AlSiSe₃ (space group P-31m) by r2SCAN+rVV10 -> crystal density 4.25 g/cm3, decomposition energy ΔEd (compound minus competing phases) 1 meV/atom, cohesive energy per atom 4.06 eV/atom
Cd₂TeSe (space group I-42d) by r2SCAN+rVV10 -> average Cd Bader charge 0.71 e, average Te Bader charge -0.61 e, average Se Bader charge -0.81 e
La₂AgAuIn₄ (space group Amm2) by PET-OMat-S (machine-learned potential) -> bulk modulus B0 60 GPa
BiGeF₅ (space group P1) by r2SCAN shifted to the HSE06 gap with spin–orbit coupling -> refractive index n (λ → ∞) 1.75, high-frequency relative permittivity 3.05, RI at 589 nm 1.79, double refraction at long wavelengths 0.029, birefringence value (Δn) at λ = 589 nm 0.032, Abbe number Vd 26
BiO2 (space group C2/c) by r²SCAN -> bulk modulus B0 79 GPa
Ti3NbC4 (space group Pm-3m) by r²SCAN -> shear elastic modulus 209 GPa, Young's modulus 501 GPa; vs lab value: Ti0.75Nb0.25C (alloy, Fm-3m): Young's modulus = 497 GPa (nanoindentation)
TiNb₂C₃ (space group C2/m) by r²SCAN -> volume per atom 10.9 Å³ per atom
NaSrMo2O6 (space group P4/mmm), (111) surface by r2SCAN+rVV10 -> surface formation energy 1.79 J/m^2
RbK₅H₆ (space group C2/m) by r²SCAN -> energy above the hull (EAH) 3 meV/atom, cohesive energy per atom 1.87 eV/atom, crystal density 1.70 g/cm3
rhombohedral LAO, Agᵢ diffusion, 2+ charge state, unpaired electrons: 1 by RPA+ on HSE06's orbitals (remark: The program warned of lost_moment; this method missed its lab check) -> Em (3D) 1.88 eV
Zr6WTe2 (space group P-62m) by r²SCAN -> slope of ln(magnetic moment) vs. ln(volume) 0.06, K 116 GPa
KBaGaF6 (space group P312) by r2SCAN shifted to the HSE06 gap -> photon energy at which the direct absorption coefficient reaches 1 μm⁻¹ 8.56 eV, calculated onset–gap separation (E_onset − E_gap) 0.39 eV, photon energy at which the direct absorption coefficient reaches 10 μm⁻¹ 9.16 eV, α_direct at λ = 589 nm 0.00 per μm, ideal solar conversion efficiency of a 0.5 micron thick PV cell without phonon-assisted absorption 0.0 %
TbVB4 (space group Pbam) by r²SCAN -> bulk modulus B0 216 GPa
Cu₂CdSnSe₂S₂ (space group Fmm2), hydrogen at an interstitial site (Hᵢ) by r2SCAN with HSE06 band edges -> donor level (+/0) above Ev 0.85 eV, donor ionization energy (+/0) 0.01 eV
NbRhP (space group P-62m) by r²SCAN -> interband ε2 at 0.5 eV 71, interband ε2 at 0.75 eV 41, interband ε2 at 1 eV 43, interband ε2 at 1.25 eV 33, interband ε2 at 1.5 eV 29, interband ε2 at 2 eV 25
ScMg₂Pd₂Zn₂ (space group C2/m) by r²SCAN -> calculated E_gap 0.00 eV
olivine-type calcium orthogermanate, calcium diffusion via vacancies, ion charge: 2, path: the easiest that leads in all three directions by r2SCAN on a learned potential's paths -> energy barrier for 3D migration 1.73 eV
Y2Ir4CuGa3 (space group P-4m2) by r²SCAN -> ħω_p (intraband, unscreened) 3.76 eV, lowest principal unscreened plasma frequency 2.34 eV, lowest volume plasmon energy Ep 15.58 eV, LSPR quality factor −ε′/ε″ (λ = 633 nm) 0.08, solar-weighted absorptance of an optically thick sample 41 %, visible light transmittance of a 10 nm film 22 %
Ba₂Zn(BO₃)₂ (space group C2/m) by r²SCAN -> effective electron mass at 9° to the ab-plane normal 0.44 m0, electron mass parallel to the b-axis 0.45 m0, electron effective mass at 9° from the a axis 0.71 m0
Ba4SnP (space group P4/mmm), neutral Sn vacancy, 24-atom cell by r2SCAN+SOC -> mean density of states in a window of roughly ±0.4 eV centred on EF 0.682 states/eV per atom
BaSr₂Sb₂ (space group P-3m1) by r2SCAN+rVV10 -> vibrational Helmholtz energy A_vib at 50 K 15 meV/atom, vibrational Helmholtz energy A_vib at 100 K 7 meV/atom, vibrational Helmholtz energy A_vib at 200 K -25 meV/atom, vibrational Helmholtz energy A_vib at 298 K -69 meV/atom, vibrational Helmholtz energy A_vib at 600 K -249 meV/atom, vibrational Helmholtz energy A_vib at 1000 K -547 meV/atom
YCu₄Al₈ (space group I4/mmm) by r²SCAN -> N(EF) 0.25 per eV per atom
YMg₅Rh₆ (space group Cmmm) by r²SCAN -> interband ε2 at 3 eV 8.3, interband ε2 at 5 eV 6.7
Sr10(PO4)6S (space group P-3) by r²SCAN -> sum of the 0 K compliance matrix elements S11 and S12 7.64 1/TPa, elastic compliance S13 at 0 K -2.66 1/TPa, elastic compliance S33 at 0 K 8.65 1/TPa